When n-type conduction in YScO₃ (yttrium scandate) in Imma, no. 74 is calculated with r2SCAN with spin–orbit coupling, the (S²σ/τ)_max at room temperature is 5.1 ×10¹⁰ W/(m K² s), the (S²σ/τ)_max at T = 600 K is 19 ×10¹⁰ W/(m K² s) and the (S²σ/τ)_max at T = 900 K is 38 ×10¹⁰ W/(m K² s).

When NaAuF₆ in R3̄m, no. 166 (pressure: 1.5 GPa) is calculated with AM05, the average volume per atom is 12.9 Å³/atom.

When Ta₂MoAu in P4/mmm, no. 123 is calculated with r²SCAN, the plasma frequency ωp is 4.74 eV, the RMS Fermi velocity is 4.58 ×10⁵ m/s, the figure of merit ρ0λ is 10.5 ×10⁻¹⁶ Ω m², the minimum plasma energy ħω_p is 4.71 eV, the ωp,max is 4.80 eV and the ρλ product along the best axis is 10.4 ×10⁻¹⁶ Ω m².

We ran HSE06 on a learned potential's paths on Ba migration by the vacancy mechanism in BaLa2PtO5 in P4/mbm (charge: 2, path: the easiest) and found that its migration energy barrier is 4.06 eV.

We ran r2SCAN+rVV10 with HSE06 band edges on Mg on Al's site in InAl4Sb5 in Imm2 (site 4d at 0 0.2 0.0, in the growth that favours it most) and found that its formation energy for EF in the middle of the band gap is 0.05 eV.

When Cu(H₃PO₄)₂(H₂PO₄)₂ in P1̄, no. 2 is calculated with r2SCAN+rVV10, the ΔEf is -1.65 eV/atom.

When Cu₂O (cuprous oxide) in Cmcm, no. 63 is calculated with r²SCAN, the mean Bader effective charge QB of Cu is 0.57 e and the mean Bader effective charge QB of O is -1.13 e.

When HfNbMoAu in P4/nmm, no. 129 is calculated with a learned potential, on a structure that the potential relaxed and DFT didn't, the volume after relaxation with a machine-learning interatomic potential instead of DFT is 17.69 Å³/atom, the MLIP formation energy (MLIP-relaxed structure, no DFT relaxation) is -0.247 eV/atom and the energy relative to competing phases from a machine-learning potential, on a geometry optimized with the potential but not with DFT is 93 meV/atom.

We ran r2SCAN+rVV10 on CoC in Cmcm and found that its mass density is 7.20 g/cc, its decomposition energy (negative if stable) is 671 meV/atom, its E_coh per atom is 5.68 eV/atom and its D(EF) is 0.37 per eV per atom.

We ran r²SCAN on In5Ga2PSb6 in R3m (+1% biaxial strain in the (0001) plane) and found that its lattice constant a is 4.533 Å, its lattice constant c is 76.62 Å, its mass density is 5.388 g/cc, its mean NN distance is 2.711 Å, its d_min(In–first shell) is 2.707 Å and its longest In–neighbour distance in the first coordination sphere is 2.847 Å.

We ran r²SCAN on TiV₂Pd in P4₂/mmc, no. 131 and found that its average volume per atom is 14.6 Å³/atom.

When Ni₃Zn₂In in P4/mmm, no. 123 is calculated with r²SCAN, the reflectance dip wavelength is 420 nm and the dip reflectance is 30 %.

When Ti4AuC2Sb in P-6m2 is calculated with r²SCAN, the real part ε1 of the complex permittivity for 633 nm light is -6.9 and the imaginary dielectric function ε2(633 nm) is 19.

When ordered In₀.₂₅Ga₀.₇₅N in P4̄3m, no. 215 is calculated with HSE06, the calculated E_gap is 2.16 eV. In the lab, In0.25Ga0.75N (alloy, P63mc) shows a band gap of 2.55 eV (film, 105 nm, 295 K, optical transmission).

We ran revTPSS on cubic spinel zinc gallate (remark: without LO-TO splitting) and found that its highest optical phonon frequency at Γ is 681 cm⁻¹. Experiment gives it a highest zone-centre phonon of 706 cm⁻¹ (powder, Raman).

We ran r²SCAN on La2Ni4CuAs3 in P-4m2 and found that its orbital-resolved DOS at EF for La 5d (eV⁻¹ per La atom) is 0.46, its orbital-resolved DOS at EF for La 4f (eV⁻¹ per La atom) is 0.076, its orbital-resolved DOS at EF for Ni 3d (eV⁻¹ per Ni atom) is 0.59, its orbital-resolved DOS at EF for Cu 3d (eV⁻¹ per Cu atom) is 0.10, its orbital-resolved DOS at EF for As 4s (eV⁻¹ per As atom) is 0.016 and its orbital-resolved DOS at EF for As 4p (eV⁻¹ per As atom) is 0.28.

When the (10-1) surface of La2MgTiO6 in P21/c (ending in O over O and O) is calculated with r²SCAN, the outward relaxation of surface O atoms relative to the slab center is -0.30 Å.

When SrMgAl2Sn in Imm2 is calculated with r²SCAN, the ΔEf is -0.32 eV/atom.

When α-quartz silica in P3₂21, no. 154 is calculated with r²SCAN, the root-mean-square displacement of silicon along the c axis at 298 K is 0.072 Å, the root mean square atomic displacement (Si, ⊥ c, 298 K) is 0.076 Å, the root-mean-square displacement of oxygen along the c axis at 298 K is 0.103 Å and the root mean square atomic displacement (O, ⊥ c, 298 K) is 0.106 Å.

When MgRuP in Pnma is calculated with r²SCAN, the real part ε1 of the complex permittivity for 633 nm light is 4.4 and the imaginary dielectric function ε2(633 nm) is 16.

When La4O4S3 in Amm2 is calculated with r²SCAN, the average phonon frequency of the La atoms is 138 cm⁻¹, the average phonon frequency of the O atoms is 364 cm⁻¹ and the average phonon frequency of the S atoms is 204 cm⁻¹.

We ran r²SCAN on NbV2Fe3 in P4/mmm and found that its Vzz(Nb) is 0.10 ×10²¹ V/m², its Nb-site field-gradient asymmetry parameter is 0.00, its absolute value of eQV_zz/h at the niobium nucleus is 0.786 MHz, its frequency of the uppermost Nb NQR line is 0.131 MHz, its Vzz(V) is 0.05 ×10²¹ V/m² and its V-site field-gradient asymmetry parameter is 0.00.

We ran r²SCAN on FeCo₆Si₃ in P2₁/m, no. 11 (remark: metallic, and in good metals electrons carry most of the heat) and found that its K/μ is 2.24, its longitudinal acoustic velocity is 6.99 km s⁻¹, its speed of sound (transverse waves) is 3.70 km s⁻¹, its average speed of sound is 4.13 km s⁻¹, its Debye temperature (ΘD) is 559 K and its minimum lattice thermal conductivity κ_min is 1.6 W m-1 K-1.

When AgCdAlTe₃ in Cm, no. 8 is calculated with r²SCAN, the mass density is 5.41 g/cc, the decomposition energy (negative if stable) is 20 meV/atom and the E_coh per atom is 2.85 eV/atom.

When ordered YSb₀.₈As₀.₂ in I4/mmm, no. 139 is calculated with r2SCAN+rVV10, the centre of gravity of the occupied As 4s states with respect to the Fermi energy is -10.44 eV, the number of 4p electrons per arsenic atom in filled states is 4.0 and the centre of gravity of the occupied As 4p states with respect to the Fermi energy is -2.35 eV.

We ran HSEsol on Fe₃Co₆Ni₂Pd₄ in Cm, no. 8 (Cm atomic arrangement with 67% mixed pairs) (remark: doubtful: the cells may be in different spin or electronic states, so their differences needn't come from the stated change) and found that its DOS within ~0.4 eV of EF is 0.370 states/eV per atom and its spin polarization P close to the Fermi level is -43.27 %.

We ran r2SCAN+rVV10 on C2H6K3O8P in P-1 and found that its average QTAIM atomic volume of K is 19.1 Å³, its average QTAIM atomic volume of H is 3.5 Å³, its average QTAIM atomic volume of C is 6.3 Å³, its average QTAIM atomic volume of P is 2.9 Å³ and its average QTAIM atomic volume of O is 17.6 Å³.

We ran r2SCAN and r2SCAN+rVV10 on C₈H₆O₅Zn in C2/c, no. 15 and found that its ion-clamped dielectric constant is 2.91, its ε_ionic is 2.16, its refraction index is 1.71, its birefringence Δn is 0.338, its below-gap reflectance is 0.068 and its optical polarizability is 18.4 Å³ per formula unit.

When Ir2AgB2 in I4/mmm is calculated with r²SCAN, the unscreened free-carrier plasma energy ħω_p is 5.03 eV, the minimum unscreened ħω_p over polarizations is 1.63 eV, the energy of the lowest-lying plasmon is 18.37 eV, the solar absorptance αs (opaque) is 41 %, the luminous transmittance T_lum for a 10 nm thin film is 16 % and the hyperbolic bandwidth is 0.52 eV.

We ran r2SCAN+rVV10 on amorphous B34Y30Si19Al17 oxynitride with 5% N (remark: a learned potential made the glass) and found that its mean Z*_Al is 2.83 e, its mean Z*_B is 2.20 e, its mean Z*_N is -2.09 e, its mean Z*_O is -1.87 e, its mean Z*_Si is 3.18 e and its mean Z*_Y is 3.68 e.

We ran r2SCAN with HSE06 band edges on Hf vacancy in half-Heusler HfCoSb in F-43m and found that its trap level Et − Ev (-/2-) is 1.11 eV, its trap depth Ec − Et (-/2-) is 0.36 eV, its trap level Et − Ev (2-/3-) is 1.14 eV, its trap depth Ec − Et (2-/3-) is 0.34 eV, its trap level Et − Ev (3-/4-) is 1.28 eV and its trap depth Ec − Et (3-/4-) is 0.19 eV.

We ran r²SCAN on LiLa2VO6 in P-1 and found that its ΔEf is -3.25 eV/atom.